DFT results

| crystal | symmetry | observed | method | maximum spin moment within an atomic sphere [μ_B] | mean spin-splitting energy over the uppermost 1 eV of the occupied bands [eV] | average spin splitting within 1 eV above the conduction band minimum [eV] | ΔE (lowest non-altermagnetic order minus lowest altermagnetic order) [meV per magnetic atom] |
|---|---|---|---|---|---|---|---|
| O3TiY | Cc | O3TiY (Pnma): ordered moment = 0.753 μB (for Ti, the component along the 7.6 Å axis, at 2 K, by neutron diffraction, on a powder) | r2SCAN+U | 0.65 | 0.015 | 0.015 | -0.1 |